Computed values

According to DFT-r2SCAN, CuAu-ordered In₀.₅Al₀.₅As (remark: signs depend on the cell's orientation) has a second-harmonic generation coefficient d31 of -55.2 pm/V.
According to DFT-r2SCAN, TiCoNiSn in F4̄3m, No. 216 has a shear elastic modulus of 69.9 GPa, a Young's modulus E of 183 GPa, a Poisson's ratio ν of 0.31, a theoretical density of 8.39 g/cc, a bulk modulus B of 162 GPa and a universal anisotropy index A^U of 1.0.
At the DFT (LDA) level, a neutral missing S atom (v_S) (site 2 of 4) in ScBiS₂ in P1, No. 1 (32 atoms per supercell, pure elements as reference) (remark: doubtful: it includes the strain energy of another functional's geometry) shows a defect formation enthalpy ΔH_f of 2.43 eV.
At the SOGGA11 level, B₈AsP₃Sb₄ in C2, No. 5 shows a hole effective mass (harmonic mean over directions) of 0.275 m_e.
According to r²SCAN+rVV10 with HSE06 band edges, a missing Mg atom (v_Mg) in Ag₂MgSiTe₄ in I4̄2m, No. 121 (remark: further charges may be stable) has an unpaired electron number in the q = 0 state of 0.00, an unpaired electron number in the q = -1 state of 1 and an unpaired electron number in the q = -2 state of 0.00.
According to r²SCAN+rVV10, the 121Sb Mössbauer parameters of FrBaSb in Pnma, No. 62 has a Sb IS vs. InSb of 1.02 mm/s, a Sb Mössbauer quadrupole coupling constant e²qQ of -1.43 mm/s, an electric field gradient V_zz at Sb of 3.27 ×10²¹ V/m² and a η of the EFG at Sb of 0.16.
At the PET-OMat-S (machine-learned potential) level, RhAl7 in P4/mmm shows a G_Hill of 31.05 GPa, a Hill Young's modulus E_H of 81.08 GPa, an elastic stiffness coefficient c11 of 146.5 GPa, an elastic stiffness coefficient c12 of 76.94 GPa, an elastic stiffness coefficient c13 of 34.72 GPa and an elastic stiffness coefficient c33 of 84.04 GPa.
According to DFT-HSE06, Cu₂CoF₆ in C2/m, No. 12 has an electronic contribution to the dielectric constant of 2.43, a n of 1.56, a birefringence of 0.111, a reflectivity below the band gap of 0.048 and an electronic polarizability α_e of 8.38 Å³ per formula unit.
According to DFT-r2SCAN, NaAlSiO4 in P213 has a volume of 14.1 Å³ per atom. As measured, it has a volume of 14.30 Å³/atom (diffraction).
According to DFT-r2SCAN, Y₁₀Sn₃Te₃ in P6̄2m, No. 189 (remark: metallic, and in good metals electrons carry most of the heat) has a B/G of 1.66, a longitudinal sound velocity of 4.38 km s⁻¹, a sound velocity v_T (shear mode) of 2.53 km s⁻¹, an average sound velocity of 2.81 km s⁻¹, a Debye temperature T_D of 276 K and a κ_L,min of 0.57 W/(m K).
According to DFT-r2SCAN, LaCuSi in P6₃/mmc, No. 194 has an elastic stiffness coefficient c33 of 113.3 GPa, an elastic stiffness coefficient c44 of 48.69 GPa, a ν (Hill average) of 0.267, a speed of sound (longitudinal, polycrystalline) of 5.031 km s⁻¹, a S-wave velocity of the polycrystalline material of 2.836 km s⁻¹ and a θ_D from elastic constants of 337.7 K.
At the r²SCAN+rVV10 level, K₃ErCl₆ in P2₁/c, No. 14 shows a B/G of 2.25, a longitudinal sound velocity of 3.34 km s⁻¹, a sound velocity v_T (shear mode) of 1.76 km s⁻¹, an average sound velocity of 1.97 km s⁻¹, a Debye temperature T_D of 192 K and a κ_L,min of 0.41 W/(m K).
According to DFT-r2SCAN, RhAgIn₂ in P4/mmm, No. 123 has a reflectivity at 450 nm of 47 %, a reflectivity at 550 nm of 55 %, a reflectivity at 633 nm of 58 % and a reflectivity at 650 nm of 58 %.
At the HSE06 + spin-orbit coupling level, hole transport in ZnAlON in Pca2₁, No. 29 shows a Seebeck coefficient at 900 K and a carrier concentration of 1e+18 cm⁻³ of 788 μV K⁻¹, a Seebeck coefficient at 900 K and a carrier concentration of 1e+19 cm⁻³ of 590 μV K⁻¹, a Seebeck coefficient at 900 K and a carrier concentration of 1e+20 cm⁻³ of 391 μV K⁻¹ and a Seebeck coefficient at 900 K and a carrier concentration of 1e+21 cm⁻³ of 193 μV K⁻¹.
At the DFT-r2SCAN level, Sr2Zn3Al4Si in P-4m2 shows an interband ε_2 at 0.5 eV of 75, an interband ε_2 at 0.75 eV of 49, an interband ε_2 at 1 eV of 23, an interband ε_2 at 1.25 eV of 16, an interband ε_2 at 1.5 eV of 15 and an interband ε_2 at 2 eV of 27.
According to DFT-HSE06, P replacing S (P_S) (next to 2 Cd and 2 Hg) in ordered Cd₀.₅Hg₀.₂₅Zn₀.₂₅S in P4̄m2, No. 115 (1 out of 16) has a theoretical energy gap between occupied and unoccupied states of 0.000 eV.
According to DFT-r2SCAN, Y₂Pd₄ZnSn₃ in P4̄m2, No. 115 has a volume of 20.7 Å³ per atom.
According to r²SCAN+rVV10, PdSiS3 in C2/m has a hole effective mass at 6° from [101̄] of 1.4 m_e, a m_h* along b of 2.3 m_e and a m* of holes at 22° from the normal to (001) of 4.1 m_e.
At the DFT-r2SCAN level, permanganate of potash in Pnma, No. 62 shows a ΔH_f of -1.56 eV/atom. In the lab, KMnO4 (Pnma) shows a formation enthalpy of -837.2 kJ/mol, or -1.446 eV/atom (298.15 K).
At the DFT-r2SCAN level, Sc₆RuBi₂ in P6̄2m, No. 189 shows a number of 6p electrons per bismuth atom in filled states of 4.0 and a bismuth 6p band centre (filled states only, Fermi level at zero) of -3.21 eV.
At the DFT-r2SCAN level, ordered RuGe₀.₅Si₀.₅ in P4/mmm, No. 123 shows a ρ × λ (worst axis) of 15.0 ×10⁻¹⁶ Ω m².
According to DFT-HSE06, LaCu₂Zn₂ in I4/mmm, No. 139 has a lowest q = 0 optical phonon frequency ν_opt (minus sign if imaginary) of 94.65 cm^-1.
According to DFT-HSE06, the F–N complex (F_O–N_O) in rutile germanium(IV) oxide (remark: F_O–N_O(+6) may not be converged; the host may rearrange around F_O–N_O(+6)) has a metastable (6+/5+) charge transition level above the VBM of 0.06 eV and a metastable (6+/5+) charge transition level below the CBM of 3.68 eV.
At the AM05 level, Na₂LiMoF₆ in Fm3̄m, No. 225 (remark: without LO-TO splitting) shows an ω_max(Γ) of 568 cm^-1.
According to DFT-r2SCAN, Fe₃Al₂Si in P3̄m1, No. 164 has a Young's modulus E of 243 GPa.
According to DFT-r2SCAN, Sr4Au3Sn in Pmm2 has a ΔH_f of -0.76 eV/atom.
At the r²SCAN+U level, NiAu2ScO6 in C2/c shows a magnitude of the spin contribution to the nickel magnetic moment in the presence of SOC of 1.55 μB and a net spin magnetic moment including spin–orbit interaction of 1.04 μB per formula unit.
According to HSE06 + spin-orbit coupling, Ir6Sn5B2 in P-62m has an intrinsic electrical conductivity in the a direction divided by the relaxation time at 300 K of 150 ×10¹⁸ per Ω m s, an intrinsic electrical conductivity in the a direction divided by the relaxation time at 600 K of 150 ×10¹⁸ per Ω m s, an intrinsic electrical conductivity in the a direction divided by the relaxation time at 900 K of 150 ×10¹⁸ per Ω m s, a σ_c/τ (undoped, 300 K) of 260 ×10¹⁸ per Ω m s, a σ_c/τ (undoped, 600 K) of 270 ×10¹⁸ per Ω m s and a σ_c/τ (undoped, 900 K) of 270 ×10¹⁸ per Ω m s.
At the r²SCAN+U level, K₃Sr₂NpO₆ in C2/m, No. 12 shows a net magnetization of 0.17 μB/atom.
According to r²SCAN+D3(BJ), As2Sb2SeSTe4 in P2/m has a lowest q = 0 optical phonon frequency ν_opt (minus sign if imaginary) of 42.59 cm^-1.
According to DFT-r2SCAN, CaY₅In₆ in Immm, No. 71 has a volume of 26.7 Å³ per atom.
At the r²SCAN+rVV10 level, NbSBr₃ in C2/c, No. 15 shows an average Bader charge of Nb of 1.80 e, an average Bader charge of S of -0.30 e and an average Bader charge of Br of -0.50 e.